Compound; Space group; System; Functional; Remark; Result; measured
O₄TiZr; P2/c, no. 13; Nb replacing Ti; DD-RSH-CAM; further charges may be stable; "transition level above valence band (+1/0) 4.23 eV; transition level below conduction band (+1/0) 1.40 eV"; -
HgMg₂Se₅Zn₂; I-4m2, no. 119; -; r2SCAN + spin-orbit coupling; -; "undoped Seebeck coefficient (a, 900 K) -481 μV/K; undoped Seebeck coefficient (c, 900 K) -794 μV/K"; -
Al4CO4; Cmc21; Al on C's site; HSE06; further charges may be stable; "transition level above valence band (+3/+1) 2.26 eV; transition level below conduction band (+3/+1) 2.93 eV; transition level above valence band (+1/-1) 3.47 eV; transition level below conduction band (+1/-1) 1.72 eV"; -
Cl₆CrCs₂; P6₃mc, no. 186; -; r2SCAN + spin-orbit coupling; -; "magnetic anisotropy constant -0.22 MJ/m³; magnetic anisotropy energy -0.35 meV per magnetic atom; spin magnetisation 0.09 T"; -
SiSe2; P-4m2; -; HSE06+D3; -; formation energy -0.45 eV per atom; SiSe2 (Ibam): formation enthalpy = -180 kJ/mol (298 K, thermochemical tables)
Ni3Sn4; C2/m; -; r²SCAN; -; "elastic constant C33 186 GPa; elastic constant C44 68.3 GPa; elastic constant C66 50.6 GPa"; -
As₄CrV₂; C2/m, no. 12; -; r2SCAN + spin-orbit coupling; -; "magnetic anisotropy constant 0.23 MJ/m³; magnetic anisotropy energy 0.057 meV per magnetic atom; magnetic hardness parameter 1.38; bound on the energy product 30 kJ/m³; spin magnetisation 0.39 T"; -
Bi₃Cl₇Po; P3m1, no. 156; -; r2SCAN + spin-orbit coupling; -; "valence spin splitting 290 meV; conduction spin splitting 10 meV; conduction spin splitting coefficient α 0.28 eV Å"; -